DFT results

r²SCAN run on YTi2Ga2 [I4/mmm] finished: ρλ product along the least favorable axis = 24.2 ×10⁻¹⁶ Ω m²
r²SCAN run on ScCuSi2As4 [I-4], (114) surface finished: γ_surf = 0.74 J m-2
r²SCAN run on Cr5Se8 [#12], (001) slab, outermost layer 2 Se, subsurface 3 Cr finished: workfunction = 5.52 eV
r²SCAN run on Pd3S2 [#155], (10-11) slab, 13.1 Å thick finished: electronic density of states near the Fermi level (within about 0.2 eV) = 0.415 states/eV per atom
r2SCAN+rVV10 with HSE06 band edges run on Cd3ZnTe4 [P-43m], F on Te's site, in the growth that favours it most finished: energy of formation for net charge +1 with the electron chemical potential at the VBM = 0.57 eV, energy of formation for net charge 0 with the electron chemical potential at the VBM = 2.05 eV, energy of formation for net charge -1 with the electron chemical potential at the VBM = 2.73 eV, energy of formation for net charge -2 with the electron chemical potential at the VBM = 5.13 eV
r2SCAN with HSE06 band edges run on BeO [P42/mnm], N on O's site finished: full width at half maximum of the emission band at 300 K for electron capture at charge 0 = 0.93 eV
r2SCAN+U run on bonaccordite (Ni2FeO2(BO3)) finished: m*_DOS (electrons) = 4.9 m_0, conduction band effective density of states Nc at 300 K = 2.7e+20 cm^-3, ΔE to next CB (same spin) = 0.00 eV, energy offset to the CBM of the other spin channel = 1.49 eV, mh = 1.8 m_0, valence-band density-of-states effective mass = 2.3 m_0
r²SCAN run on Nb4MoRu [P4/mmm] (remark: metallic, and in good metals electrons carry most of the heat) finished: K/G = 2.77, longitudinal speed of sound = 5.88 km s⁻¹, shear wave velocity = 2.90 km s⁻¹, average speed of sound = 3.26 km s⁻¹, Debye temperature = 378 K, κ_min = 0.99 W/m-K
r2SCAN with HSE06 band edges run on Ga4TiO8 [#12], O_i defect finished: double donor level (2+/1+) above Ev = 1.21 eV, double donor level (2+/1+) below Ec = 3.05 eV, donor level (1+/0) above Ev = 1.54 eV, donor level (1+/0) below Ec = 2.72 eV, transition level (0/2-) above Ev = 2.32 eV, transition level (0/2-) below Ec = 1.94 eV
r2SCAN+rVV10 run on La8AsP3S4 [#166] finished: ⟨ε2^inter⟩ (800–2500 nm) = 0.66
optB86b-vdW run on Ti3Si4C7 [#160] (remark: doubtful: it includes the strain energy of another functional's geometry) finished: formation enthalpy = -0.17 eV/atom
LDA run on BaMgF4 [Cmc21] finished: polycrystalline shear modulus G = 35.6 GPa, E (polycrystalline average) = 90.6 GPa, ν (polycrystalline) = 0.272, elastic stiffness constant C11 = 161 GPa, elastic stiffness constant C12 = 40.4 GPa, elastic stiffness constant C13 = 73.6 GPa [measured: shear modulus = 33.18 GPa (orthorhombic, 293 K, Hill average of single-crystal constants, ultrasonic pulse), Poisson's ratio = 0.269 (orthorhombic, 293 K, Hill average of measured single-crystal constants, ultrasonic pulse)]
r2SCAN+rVV10 run on RbAg2Cl3 [#71] finished: energy above hull (E_hull) = 14 meV per atom, cohesive energy per atom = 3.05 eV/atom, density = 4.38 g/cm3
EAM (force field) run on Ta4Au [I4/m], -1% biaxial strain in the (110) plane finished: E_strained − E_unstrained = 2.276 meV per atom, average of the two in-plane principal stresses (tension taken as positive) = -1.978 GPa
HISS+SOC run on BaCa3SbTe2Cl [#71] finished: computed bandgap = 1.50 eV
r²SCAN run on NbAs [#109] finished: elastic stiffness constant C44 = 91.47 GPa, νH = 0.264, polycrystalline longitudinal elastic wave velocity vl = 6.144 km s⁻¹, transverse sound velocity vt of the polycrystalline aggregate = 3.479 km s⁻¹, elastic Debye temperature θD = 442.9 K [measured: Debye temperature = 450 K (Weyl semimetal phase, single crystal, calorimetric, thermal relaxation calorimetry)]